Simulation summary

Crystal, Symmetry, Method, Convex hull distance ΔE_hull [meV per atom], Density of states at the Fermi energy [per eV per atom], Bare electronic specific heat coefficient γ [mJ/(mol K²)], Theoretical density [g cm⁻³], Spin-orbit-corrected formation energy per atom [eV atom⁻¹], experimental value
4Hc-TaSe2, P6_3mc, r2SCAN+rVV10, 0.0, 0.45, 3.18, 8.41, -0.937, "TaSe2 (P63/mmc): Sommerfeld coefficient 4.5 mJ/(mol K²) (with the Fermi surface partly gapped by charge-density waves, from the heat capacity); TaSe2 (α): density 8.6 g/cm³"